DFT results

Q: What does r2SCAN+U give for triclinic CaZnMn3Si5O15 (No. 2)?
A: The theoretical band gap Eg is 3.33 eV.

Q: What does r²SCAN give for monoclinic BaBiCuF7 (No. 13)?
A: The theoretical band gap Eg is 1.69 eV.

Q: What does HSE give for Rb2AuBr3Cl (Amm2)?
A: The theoretical band gap Eg is 0.00 eV.

Q: What does HSE give for trigonal MgLaNi2Ga2 (No. 164) (+1.6% (0001) biaxial strain)?
A: The theoretical band gap Eg is 0.00 eV.

Task: estimate the HSE result for orthorhombic Tb4GaSbS9 (No. 41) (remark: 4f levels left out).
Answer: theoretical band gap Eg 3.13 eV
Experiment gives it a band gap of 2.44 eV (orthorhombic).

Q: What does evGW0@r2SCAN give for orthorhombic Rb2AgAuC4 (No. 47) (1:1 superlattice)?
A: The theoretical band gap Eg is 4.09 eV.

Task: estimate the HSE result for trigonal BaPu2O6 (No. 162).
Answer: theoretical band gap Eg 2.38 eV

Q: What does HSE give for trigonal CeGdSi2Br2 (No. 156)?
A: The theoretical band gap Eg is 0.00 eV.

Task: estimate the HSE result for monoclinic LuNiF6 (No. 12).
Answer: theoretical band gap Eg 2.78 eV

Q: What does G0W0 with spin-orbit coupling give for rhombohedral Ga2Ge2AsTe (No. 160)?
A: The theoretical band gap Eg is 0.75 eV.

Task: estimate the r²SCAN result for monoclinic K3Ag2AuAs2 (No. 11).
Answer: theoretical band gap Eg 1.21 eV

Q: What does PBEsol-1/2 give for β-cadmium tellurite (at the r²SCAN equilibrium geometry)?
A: The theoretical band gap Eg is 3.87 eV.
In experiments on CdTeO3 (phase not stated), the band gap is 3.9 eV (direct).

Task: estimate the r2SCAN+rVV10 result for Ag3TeBr2Cl6 (C2/m).
Answer: theoretical band gap Eg 0.00 eV

Q: What does HSE give for rhombohedral MgRh5 (No. 155) (3 GPa)?
A: The theoretical band gap Eg is 0.00 eV.

Q: What does HSE give for tetragonal Cs2KCu2F7 (No. 139)?
A: The theoretical band gap Eg is 2.89 eV.

Q: What does HSE give for rhombohedral ordered InP0.75Sb0.25 (No. 160)?
A: The theoretical band gap Eg is 0.00 eV.

Q: What does HSE give for Cs4SnGe3Cl12 (Im-3m)?
A: The theoretical band gap Eg is 1.18 eV.

Task: estimate the r2SCAN+rVV10 result for cubic Sr2PtAu (No. 225).
Answer: theoretical band gap Eg 0.00 eV

Task: estimate the HSE result for Hg3ZnCl8 (R-3m).
Answer: theoretical band gap Eg 3.40 eV

Q: What does mBJ give for orthorhombic SbTaO4 (No. 36)?
A: The theoretical band gap Eg is 3.63 eV.
As measured, SbTaO4 (Pna21) has a band gap of 3.7 eV (powder, diffuse reflectance).

Task: estimate the HSE result for In2CuVS4 (Amm2).
Answer: theoretical band gap Eg 0.00 eV

Q: What does rVV10 give for a sheet of TaWS2Se2 (Cm) (2 layers)?
A: The theoretical band gap Eg is 0.00 eV.

Q: What does HSE give for monoclinic Na2AgNiO4 (No. 10)?
A: The theoretical band gap Eg is 1.55 eV.

Task: estimate the DFT-LDA result for tetragonal magnesium indium selenide (No. 111).
Answer: theoretical band gap Eg 1.00 eV

Q: What does DD-PBE0 give for tetragonal Cs4InF5 (No. 79)?
A: The theoretical band gap Eg is 6.11 eV.

Q: What does GFN1-xTB (tight binding) give for rhombohedral Ti2Si5C7 (No. 160)?
A: The theoretical band gap Eg is 0.49 eV.

Q: What does HSE give for tetragonal Sr2RhAg (No. 123)?
A: The theoretical band gap Eg is 0.00 eV.

Task: estimate the HSE result for monoclinic ordered AgInTe0.5Se1.5 (No. 5).
Answer: theoretical band gap Eg 0.92 eV

Q: What does r²SCAN give for cubic Cd4Al6O12S (No. 217)?
A: The theoretical band gap Eg is 3.37 eV.

Task: estimate the HSE06+D3 result for AgBiTeSe (R3m).
Answer: theoretical band gap Eg 0.56 eV

Task: estimate the HSE result for cubic potassium metaantimonate (No. 221).
Answer: theoretical band gap Eg 0.67 eV

Task: estimate the GGA-PBEsol result for Ti2Si3 (Fdd2).
Answer: theoretical band gap Eg 0.00 eV